formula	symmetry	functional	result	measured
PbCuAsS3	Pmn21	HSEsol	unit-cell parameter a 7.559 Å; b-axis lattice constant 8.020 Å; unit-cell parameter c 8.797 Å	a = 7.634, b = 8.076, c = 8.737 Å (diffraction, on the paper's own axes)
CaLaNi17	R3m	r2SCAN meta-GGA	mean Bader charge on calcium atoms 1.37 e; mean Bader charge on lanthanum atoms 1.48 e; mean Bader charge on nickel atoms -0.17 e	-